compound	space group	case	expt.	functional	remark	result
GaBNAs	P-6m2	+1% biaxial strain parallel to (0001)	-	PBE+D3(BJ)	-	G_Hill 43.65 GPa; VRH-averaged elastic modulus E 107.5 GPa; C11 358.8 GPa; C12 114.3 GPa; C13 0.82 GPa; C33 27.67 GPa
Pd2As3P	P1	-	-	PET-OMat-S (machine-learned potential)	-	G_Hill 35.93 GPa; VRH-averaged elastic modulus E 93.78 GPa; max. Γ phonon freq. (computed cell) 351.5 cm^-1; mixing enthalpy with respect to C2/c PdAs2 and C2/c PdP2 17.54 meV per atom; ν_H 0.305; aggregate compressional wave velocity V_P 4.418 km s⁻¹
KZnP	P63/mmc	-	-	DFT (PBEsol)	-	G_Hill 29.30 GPa; VRH-averaged elastic modulus E 71.14 GPa; C11 124.4 GPa; C12 35.08 GPa; C13 10.89 GPa
HgZnSe2	P3m1	-	-	DFT (PBEsol)	-	G_Hill 18.91 GPa; VRH-averaged elastic modulus E 50.97 GPa; C11 77.35 GPa; C12 43.79 GPa; C13 38.92 GPa; C33 106.6 GPa
O3-NaRhO2	R-3m	-	-	DFT (PBEsol)	-	G_Hill 70.50 GPa; VRH-averaged elastic modulus E 179.1 GPa; C11 283.9 GPa; C12 92.32 GPa; C13 74.79 GPa
CaCN2	R-3m	-	-	PET-OMAD-S (machine-learned potential)	-	G_Hill 15.74 GPa; VRH-averaged elastic modulus E 43.98 GPa; C11 98.01 GPa; C12 37.20 GPa; C13 52.30 GPa; C33 203.0 GPa
Pt2CuAg	P4/mmm	-	-	MACE-MPA-0 (machine-learned potential)	-	G_Hill 49.92 GPa; VRH-averaged elastic modulus E 135.2 GPa; C11 192.1 GPa; C12 149.1 GPa; C13 129.1 GPa; C33 192.4 GPa
antifluorite Na2S	Fm-3m	-	C11 = 81.4 GPa (antifluorite), C12 = 33.4 GPa (antifluorite), C44 = 21.3 GPa (antifluorite)	DFT (PBEsol)	-	G_Hill 18.32 GPa; VRH-averaged elastic modulus E 45.52 GPa; C11 55.27 GPa; C12 16.56 GPa; C44 17.65 GPa; max. Γ phonon freq. (computed cell) 243.9 cm^-1
rock-salt MgSe	Fm-3m	-	-	PET-OMAD-S (machine-learned potential)	-	G_Hill 42.32 GPa; VRH-averaged elastic modulus E 103.8 GPa; C11 124.7 GPa; C12 32.38 GPa; C44 39.93 GPa; ν_H 0.226
B11 TiAu	P4/nmm	-	-	PET-OMAD-S (machine-learned potential)	-	G_Hill 68.87 GPa; VRH-averaged elastic modulus E 179.1 GPa; C11 195.7 GPa; C12 140.4 GPa; C13 113.5 GPa; C33 219.9 GPa
CaMg2Sb2	P-3m1	-	-	PET-OMAD-S (machine-learned potential)	-	G_Hill 26.56 GPa; VRH-averaged elastic modulus E 65.18 GPa; C11 78.44 GPa; C12 27.06 GPa; C13 21.19 GPa; C33 65.09 GPa
In4AlGaAs4Sb2	P3m1	(1,1) superlattice	-	PET-MAD-S 1.6 (machine-learned potential)	-	G_Hill 25.63 GPa; VRH-averaged elastic modulus E 66.22 GPa; C11 93.01 GPa; C12 36.11 GPa; C13 29.65 GPa; C33 100.3 GPa
rock salt LiCl	-	-	shear modulus = 19.23 GPa (NaCl structure, polycrystal, 298 K, Voigt-Reuss-Hill average of single-crystal constants, from single-crystal elastic constants), Young's modulus = 47.97 GPa (NaCl structure, polycrystal, 298 K, Voigt-Reuss-Hill average of single-crystal constants, from single-crystal elastic constants), C11 = 49.3 GPa (cubic, 298 K), C12 = 23.1 GPa (single crystal, 295 K), C44 = 24.95 GPa (single crystal, 300 K), Poisson's ratio = 0.245 (298 K)	DFT (LDA)	-	G_Hill 27.64 GPa; VRH-averaged elastic modulus E 67.74 GPa; C11 76.89 GPa; C12 23.20 GPa; C44 28.18 GPa; ν_H 0.225
NbMo2Pt	P42/mmc	-	-	PET-MAD-S 1.6 (machine-learned potential)	-	G_Hill 67.92 GPa; VRH-averaged elastic modulus E 183.7 GPa; C11 367.8 GPa; C12 121.6 GPa; C13 134.1 GPa; C33 347.4 GPa
NbWMo2	Fm-3m	-	-	PET-OMAD-S (machine-learned potential)	-	G_Hill 90.76 GPa; VRH-averaged elastic modulus E 242.2 GPa; C11 406.4 GPa; C12 162.4 GPa; C44 74.33 GPa; ν_H 0.334
TiMoCu2	P-6m2	-	-	EAM (force field)	doubtful: it relaxed to a cell whose proportions differ from the given one's by over 8%	G_Hill 28.26 GPa; VRH-averaged elastic modulus E 76.58 GPa; C11 123.0 GPa; C12 91.73 GPa; C13 49.07 GPa; C33 165.4 GPa